| Compound | Space group | System | Method | Remark | Result | experiment |
|---|---|---|---|---|---|---|
| cubic Ca₃BiN(110)/cubic BAs(110) | - | - | r2SCAN+rVV10 | - | shortest distance across 2.99 Å | - |
| RaBiPtO₆ | P312, #149 | - | HSE | - | sizes of the largest moments within atomic spheres (Pt) 0.33 μB; sizes of the largest moments within atomic spheres (O) 0.22 μB | - |
| rutile TiO2 | P42/mnm | on the r2SCAN structure | r2SCAN with independent particles and HSE06's gap, at long wavelengths | - | refractive index 2.45; birefringence 0.185 | refractive index = 2.76 (rutile, average), size of the birefringence = 0.287 (rutile, mean value) |
| Pd₈Cu₂Ge | C2/m, #12 | - | r²SCAN | - | mean interband ε2 from 800 to 2500 nm 54 | - |
| BaMgPF | P4/nmm, #129 | - | r²SCAN | - | highest polar longitudinal frequency 379 cm-1 | - |
| RaNb₂O₆ | P2₁/c, #14 | (10-2) slab | r²SCAN | - | surface energy 0.86 J/m² | - |
| L12 Pt₃Ag | Pm-3m, #221 | uniaxially strained by -1.6% along [001] | PET-OMat-S (machine-learned potential) | - | volume 15.9 Å³ per atom | unstrained Pt3Ag (Pm-3m): volume = 14.83 Å³/atom (diffraction) |
| YMgRh | Pnma | - | r²SCAN | - | absorption of a small sphere in water (400 to 700 nm) 16 μm²/μm³; absorption of a small sphere in water (700 to 1350 nm) 5.2 μm²/μm³ | - |
| cadmium monosulfide (CdS) | P6₃mc, #186 | - | r²SCAN | - | formation energy -0.81 eV per atom | CdS (α (hexagonal), P63mc): formation enthalpy = -162 kJ/mol (298 K) |
| tantalum diboride (TaB₂) | P-3m1, #164 | Al_{Ta} defect, 1 out of 18 | HSE | - | density of states within about 0.4 eV of the Fermi level 0.273 states/eV per atom | - |
| Li₄Ca(BO₃)₂ | Pnnm, #58 | F_{O} defect, Wyckoff position 4g (0.25, 0.86, 0), chemical potential limit giving the lowest defect formation energy | r2SCAN with HSE06 band edges | further charges may be stable | formation energy with Fermi level at valence band top (charge +1) -2.44 eV; formation energy with Fermi level at valence band top (charge 0) 2.41 eV; formation energy with Fermi level at valence band top (charge -1) 7.18 eV | - |
| Nb2W8Mo | C2/m | (001) surface, 6.8 Å film | HSE | - | computed band gap 0.00 eV | - |
| BaYBi | I4/mmm, #139 | - | r2SCAN+rVV10 | - | log moment slope with log volume 0.07; hydrostatic bulk modulus 36.8 GPa | - |
| GdHIBr | P6₃mc, #186 | - | r2SCAN+rVV10 | - | formation energy -1.56 eV per atom | - |
| Pm-3m ThTe(110) on P21/c As2Se3(010) | - | - | r2SCAN+rVV10 with HSE06 band edges | this method failed a lab check: a barrier's change between two metals on one substrate | electron barrier 1.05 eV; hole barrier 0.911 eV | - |
| Sr₂Rh₄Ge₃Sb | P-4m2, #115 | - | r²SCAN | - | colour CIELAB (L*) 77; colour CIELAB (a*) 3; colour CIELAB (b*) 9; colour CIELAB (C*) 9 | - |
| Sr₄Cu₂O₇ | P2₁/c, #14 | holes in the valence band | r2SCAN+SOC | The undoped crystal's own electrons and holes change the coefficient by 10 μV/K or more up to 10¹⁹ per cm³ at 900 K, and the second set's often at heavier doping and lower temperature too. Those values hang on the gap, and on giving electrons and holes the same relaxation time. r2SCAN usually makes a gap too narrow | highest power factor over relaxation time (300 K) 6.8 ×10¹⁰ W/(m K² s) | - |
| Y4P3S | I4/mmm | (100) surface | r²SCAN | - | surface energy 0.79 J/m² | - |
| Hg₃AsS₄Cl | P6₃mc, #186 | geometry optimized with r2SCAN | HISS | - | computed least direct gap 3.14 eV | - |
| quadruple perovskite SmCu₃Fe₄O₁₂ | - | - | r2SCAN+U | 4f moments left out | largest atomic moment 3.90 μB; magnetisation 0.00 T; lead of parallel spins over the best other order -195 meV per magnetic atom | - |
| C₆O₁₀N₁₀F₂ | P2₁/c, #14 | - | HSE | - | effective density of valence states at 300 K 2.1e+21 per cm³ | - |
| Cu₃O₂ | R-3m, #166 | - | r²SCAN | - | elastic constant (C11) 86.8 GPa; elastic constant (C12) 66.9 GPa; elastic constant (C13) 34.0 GPa; elastic constant (C33) 74.6 GPa; elastic constant (C44) 9.8 GPa; elastic constant (C14) 0.4 GPa | - |
| CoV2S4 | C2/m | - | r²SCAN | - | states at the Fermi level per eV per atom of its element (Co 3d) 0.084; states at the Fermi level per eV per atom of its element (V 3d) 0.12; states at the Fermi level per eV per atom of its element (S 3p) 0.018 | - |
| Zr₂AuC | Cmcm, #63 | - | r²SCAN | metallic, and in good metals electrons carry most of the heat | bulk over shear modulus 2.83; longitudinal sound speed 4.99 km/s; transverse sound speed 2.45 km/s; mean sound speed 2.75 km/s; Debye temperature 320 K; minimum lattice thermal conductivity 0.84 W/(m K) | - |